Simulation summary

[G₀W₀@r2SCAN] Mg3V2O8 (Cmce), start: r²SCAN: minimum direct G0W0 band gap (r2SCAN starting point) = 5.89 eV, energy difference between the lowest direct and fundamental quasiparticle gaps (G₀W₀, r²SCAN starting point) = 0.00 eV; vs observed: optical gap = 3.85 eV (fundamental absorption boundary, optical absorption)
[G₀W₀@r2SCAN] InSbTe3 (R3m), start: r²SCAN: minimum direct G0W0 band gap (r2SCAN starting point) = 0.88 eV, energy difference between the lowest direct and fundamental quasiparticle gaps (G₀W₀, r²SCAN starting point) = 0.60 eV
[G₀W₀@r2SCAN] monoclinic As1 Cs1 Se2 (No. 14), start: r²SCAN: minimum direct G0W0 band gap (r2SCAN starting point) = 2.90 eV, energy difference between the lowest direct and fundamental quasiparticle gaps (G₀W₀, r²SCAN starting point) = 0.00 eV
[G₀W₀@r2SCAN] monoclinic O9 Sb2 Sr4 (No. 14), start: r²SCAN: minimum direct G0W0 band gap (r2SCAN starting point) = 4.03 eV, energy difference between the lowest direct and fundamental quasiparticle gaps (G₀W₀, r²SCAN starting point) = 0.12 eV
[G₀W₀@r2SCAN] Hg3Te2Cl2 (I213), start: r²SCAN: minimum direct G0W0 band gap (r2SCAN starting point) = 3.17 eV, energy difference between the lowest direct and fundamental quasiparticle gaps (G₀W₀, r²SCAN starting point) = 0.03 eV; vs observed: smallest direct gap = 2.82 eV (295 K, absorption edge)